We ran DFT-r2SCAN on Sc<sub>3</sub>Zn<sub>7</sub>Ga<sub>2</sub> (R-3m) and found that its plasma frequency is 3.33 eV, its rms Fermi velocity is 3.36 ×10⁵ m/s, its resistivity times mean free path is 16.2 ×10⁻¹⁶ Ω m², its lowest plasma frequency is 3.31 eV, its highest plasma frequency is 3.35 eV and its resistivity times mean free path along best axis is 16.1 ×10⁻¹⁶ Ω m². When MnPSe4 (C2/m) (at 300 K) is calculated with r2SCAN+rVV10, the cubic forces at classical thermal displacements percent of harmonic is 17, the four phonon percent of heat carrying phonons scattering is 4 and the tunnelling percent of conductivity is 1. We ran HISS on PtNi<sub>2</sub>Ge<sub>4</sub> (R-3m) and found that its density of states within about 0.2 eV of the Fermi level is 0.231 states/eV per atom. When a vanadium antisite on the Bi site in Bi<sub>4</sub>V<sub>2</sub>O<sub>11</sub> (P-1) (Wyckoff site 2i, x = 0.26, y = 0.09, z = 0.35) is calculated with r2SCAN with HSE06 band edges (remark: further charges may be stable), the unpaired electrons (charge +2) is 0.00, the unpaired electrons (charge +1) is 1 and the unpaired electrons (charge 0) is 2. When Sr8Mn3N9 (P21/c) is calculated with DFT-r2SCAN, the volume is 18.1 Å³ per atom. When Sr8Mn3N9 (P21/c) is measured, the volume is 18.43 Å³/atom (293 K, diffraction). We ran r2SCAN + SOC on Mn6Ga2N (P4/mmm) and found that its magnetic anisotropy constant is -0.74 MJ/m³, its magnetic anisotropy energy is -0.095 meV per magnetic atom and its spin magnetisation is 0.72 T. When palladseite (Pd<sub>17</sub>Se<sub>15</sub>) is calculated with DFT-r2SCAN, the unscreened plasma energy of free electrons is 1.49 eV, the sunlight absorbed by an opaque piece is 51 %, the daylight through a 10 nm film is 29 % and the mean interband ε2 from 800 to 2500 nm is 27. When Nb<sub>6</sub>GaGe (Pm-3) is calculated with DFT-r2SCAN, the states at the Fermi level is 1.47 per eV per atom. We ran r2SCAN+rVV10 on As–Se glass (38 at.% As and 62 at.% Se) (remark: a learned potential made the glass) and found that its electronic dielectric constant is 8.36 and its static dielectric constant is 12.9. When SmAsO<sub>4</sub> (I4<sub>1</sub>/a) ((001)-plane biaxial strain: -0.8%) is calculated with PET-OMat-S (machine-learned potential), the energy relative to the unstrained cell is 1.361 meV/atom and the mean in-plane stress, positive in tension is -2.175 GPa. We ran r2SCAN+rVV10 on MoTe2 on WSe2 and found that its binding energy is 17.3 meV/Å², its spacing is 3.73 Å and its interface dipole is -0.0392 eV. When Cs<sub>2</sub>CrF<sub>6</sub> (110) (Fm-3m) (12.6 Å slab) is calculated with N12-SX, the theoretical band gap is 2.96 eV.